{"formula": "H2O (R-3, hexagonal axes, 108 atoms per cell, diffraction)", "source": "experimental", "unit cell volume [Å³]": 899}
{"formula": "DyMo6S8 (rhombohedral, R-3, Z = 3, hexagonal axes)", "source": "experimental", "unit cell volume [Å³]": 806.5}
{"formula": "YbS (Fm-3m, 8 atoms per cell)", "source": "experimental", "unit cell volume [Å³]": 184.3}
{"formula": "Li3AlH6 (rhombohedral, R-3, hexagonal axes, Z = 6, powder, hexagonal setting, quoted experimental data)", "source": "experimental", "unit cell volume [Å³]": 536.7}